When NiRbO2 [I-42d, no. 122] is calculated with DFT (r2SCAN), the calculated band gap is 1.09 eV. We ran r2SCAN+rVV10 on ordered CdS0.5Te0.5 [P-4m2, no. 115] and found that its calculated direct gap Eg,dir is 0.900 eV. We ran DFT (r2SCAN) on B32 InNa (+2.4% biaxial strain in the (001) plane, other dimensions held) and found that its lowest Γ-point phonon frequency excluding acoustic modes (imaginary reported as negative) is 95.27 1/cm, its phonon-limited basal-plane resistivity at 300 K is 27.14 μΩ-cm, its c-axis ρe-ph at 300 K is 30.78 μΩ-cm, its dimensionless electron–phonon coupling λel-ph is 0.263 and its electronic mean free path ℓ at 300 K is 15.95 nm. When LuOI [P4/nmm] is calculated with r2SCAN+rVV10, the density is 7.81 g/cm3, the decomposition energy (negative if stable) is -92 meV/atom and the cohesive energy per atom is 5.92 eV atom⁻¹. When GaPd3 [Cmcm, no. 63] is calculated with DFT-PBE, the magnetic moment is 0.00 μ_B/atom. When Al2TaTi [Pmmm, no. 47] is calculated with PET-OMat-S (machine-learned potential), the V/N is 16.5 Å3/atom. When RuNi [R-3m] is calculated with DFT-PBEsol, the V/N is 12.0 Å3/atom. We ran hybrid DFT (HSE06) on indium sulfide iodide [P3m1, no. 156] and found that its calculated band gap is 0.70 eV. When ThLa3 [P4/mmm, no. 123] is calculated with DFT-PBEsol, the room-temperature resistivity is 87.7 μΩ-cm. We ran hybrid DFT (HSE06) on AlTaO4 [C2/m] and found that its calculated lowest direct bandgap is 6.11 eV. We ran PBE+D3(BJ) on a sheet of indium monosulfide [P6_3/mmc, no. 194] (1 layer) and found that its cleavage energy Ecl is 0.29 J m⁻². We ran DFT-PBE on HfNdN2 [R-3m, no. 166] and found that its elastic shear modulus is 131.8 GPa and its E is 323 GPa. When YVO3 [Pnma] is calculated with DFT (r2SCAN), the density is 5.59 g/cm3, the decomposition energy (negative if stable) is -44 meV/atom and the cohesive energy per atom is 6.77 eV atom⁻¹. When Nb2Co [I4/mcm] is calculated with DFT (r2SCAN), the heat of formation is -0.09 eV atom⁻¹. We ran DFT (r2SCAN) on goethite (iron oxyhydroxide) [Pnma, no. 62] and found that its V/N is 8.7 Å3/atom. Measurements on it find a volume of 8.55 Å³/atom (298 K, diffraction). When CrMnO3 [P-1, no. 2] is calculated with r2SCAN+U, the V/N is 10.0 Å3/atom. We ran DFT-PBEsol on ordered Sn0.5Ge0.25Si0.25 [P-4m2, no. 115] (+1.2% biaxial strain in the (001) plane) and found that its Debye temperature ΘD from the average sound velocity is 283.6 K. When AuCu3-type Pt3Y is calculated with BEEF-vdW, the density is 15.64 g/cm3 and the density of states at the Fermi level is 0.79 per eV per atom. We ran DFT (LDA) on Al2Ni2Si [P-3m1, no. 164] and found that its heat of formation is -0.64 eV atom⁻¹. When BiTlCs2Sb2 [Cmcm, no. 63] is calculated with r2SCAN+rVV10, the density is 6.79 g/cm3, the decomposition energy (negative if stable) is 8 meV/atom, the cohesive energy per atom is 2.43 eV atom⁻¹ and the density of states at the Fermi level is 0.34 per eV per atom. When AlB5P6O24 [P-4, no. 81] is calculated with r2SCAN+rVV10, the heat of formation is -2.53 eV atom⁻¹. We ran PBE+SOC on HfTaSnS6 [P3m1] (at 4 GPa) and found that its calculated band gap is 0.00 eV. We ran r2SCAN+rVV10 on Tc3S2Br5 [R3, no. 146] and found that its density is 4.37 g/cm3 and its cohesive energy per atom is 3.99 eV atom⁻¹. When Ag2Ca [Imma, no. 74] is calculated with phonons alone in r2SCAN, at 300 K, the electron λ_mfp (300 K, r2SCAN) is 20.5 nm.